First-principles data

compound & space group & case & measured & functional & result \\
\hline
Te2As2S & R-3m & at 2 gigapascals & - & rev-vdW-DF2 & unit cell dimension a 3.891 Å; cell parameter along the c axis 27.92 Å; theoretical density 5.949 g/cc; average nearest-neighbor distance 2.750 Å; distance from arsenic to the closest atom in its first coordination shell 2.723 Å; longest As bond length in the first coordination shell 2.790 Å \\
Ti-Ni compound Ti3Ni4 & R-3 & - & a = 11.177, c = 5.058 Å (293 K, diffraction) & r²SCAN & unit cell dimension a 11.16 Å; cell parameter along the c axis 5.010 Å; theoretical density 6.976 g/cc; average nearest-neighbor distance 2.432 Å; distance from nickel to the closest atom in its first coordination shell 2.420 Å; longest Ni bond length in the first coordination shell 3.083 Å \\
strontium calcium silicide SrCaSi & P31m & Zn_Si (next to 6 Ca and 3 Sr), 1 in every 9 substituted & - & GGA-PBEsol & unit cell dimension a 8.016 Å; cell parameter along the c axis 4.800 Å; mean dopant–neighbour distance over the 9 closest atoms 3.245 Å; change in cell volume per atom 1.045 % \\
Mg2Cd3Te5 & Cm & Hg substituting for Cd (site 1 of 2), 1 in 9 & - & HSE & unit cell dimension a 7.980 Å; cell parameter along the b axis 23.08 Å; cell parameter along the c axis 4.619 Å; mean dopant–neighbour distance over the 4 closest atoms 2.847 Å; change in cell volume per atom 0.003 % \\
Yb-Pt compound YbPt5 & Cm & (001) plane strained biaxially by -2% & - & GGA-PBEsol & unit cell dimension a 8.852 Å; cell parameter along the b axis 5.147 Å; cell parameter along the c axis 5.247 Å; theoretical density 19.26 g/cc; average nearest-neighbor distance 2.677 Å; distance from platinum to the closest atom in its first coordination shell 2.568 Å \\
lithium yttrium sulfide LiYS2 & I41/amd & (001) plane strained biaxially by -0.8% & - & r²SCAN & unit cell dimension a 5.387 Å; cell parameter along the c axis 11.26 Å; theoretical density 3.252 g/cc; average nearest-neighbor distance 2.695 Å; distance from lithium to the closest atom in its first coordination shell 2.695 Å; longest Li bond length in the first coordination shell 2.897 Å \\
Ti-Cu-Al compound Ti2CuAl2 & I4mm & (001) plane strained biaxially by +1% & - & r²SCAN & unit cell dimension a 2.876 Å; cell parameter along the c axis 18.28 Å; theoretical density 4.684 g/cc; average nearest-neighbor distance 2.676 Å; distance from aluminum to the closest atom in its first coordination shell 2.524 Å; longest Al bond length in the first coordination shell 2.876 Å \\
silver phosphide Ag3P11 & Cm & (001) plane strained biaxially by -1.5% & unstrained Ag3P11 (monoclinic, Cm): density 3.88 g/cm³ (X-ray density, X-ray diffraction) & r²SCAN & unit cell dimension a 12.83 Å; cell parameter along the b axis 7.460 Å; cell parameter along the c axis 6.665 Å; theoretical density 3.924 g/cc; average nearest-neighbor distance 2.244 Å; distance from silver to the closest atom in its first coordination shell 2.468 Å \\
Pd-Zn compound PdZn7 & Fm-3m & In_Zn (next to 12 Zn), 1 in every 28 substituted & - & r²SCAN & unit cell dimension a 7.690 Å; mean dopant–neighbour distance over the 12 closest atoms 2.800 Å; change in cell volume per atom 2.090 % \\
Mg-Pd-In compound Mg3Pd3In & R-3m & Au_Pd, 1 in every 12 substituted & - & r²SCAN & unit cell dimension a 8.994 Å; cell parameter along the c axis 5.501 Å; mean dopant–neighbour distance over the 8 closest atoms 2.783 Å; change in cell volume per atom 0.920 % \\
chalcopyrite zinc silicon nitride & - & (110) plane strained biaxially by +2% & - & HSE & unit cell dimension a 4.468 Å; cell parameter along the c axis 8.454 Å; theoretical density 4.784 g/cc; average nearest-neighbor distance 1.828 Å; distance from silicon to the closest atom in its first coordination shell 1.755 Å; longest Si bond length in the first coordination shell 1.764 Å \\
scandium copper tin sulfide ScCuSnS3 & Cmc21 & Cl_S (next to 1 Cu, 2 Sc and 1 Sn), dopant: Cl, 5.56% & - & r²SCAN & unit cell dimension a 3.798 Å; cell parameter along the b axis 13.04 Å; cell parameter along the c axis 9.862 Å; mean dopant–neighbour distance over the 4 closest atoms 2.817 Å; change in cell volume per atom -0.219 % \\